compound & symmetry & system & method & remark & ω$_{max}$(Γ) [cm⁻¹] & experiment \\
\hline
Sr3CaSe4 & P4/mmm & - & r2SCAN+rVV10 & without LO-TO splitting & 200 & - \\
gamma''-NbNi$_{3}$ & - & - & SG4 & without LO-TO splitting & 248 & - \\
Ir1 Na4 O4 & I4/m & - & DFT (r2SCAN) & without LO-TO splitting & 709 & - \\
Au1 Cu3 & Pmmm & - & EAM (force field) & without LO-TO splitting & 233 & - \\
zinc blende InSb & - & under uniaxial strain of +2.4% in the [110] direction & GAM & without LO-TO splitting & 154 & unstrained InSb (zinc blende, F-43m): highest zone-centre phonon 180 cm⁻¹ (Raman spectroscopy) \\
Hf2InGa & Amm2 & - & PET-OMat-S (machine-learned potential) & without LO-TO splitting & 215 & - \\
2H-BaNiO3 & P63/mmc & - & SevenNet-0 (machine-learned potential) & without LO-TO splitting & 540 & - \\
Au1 V2 & C2/m & - & DFT (r2SCAN) & without LO-TO splitting & 306 & - \\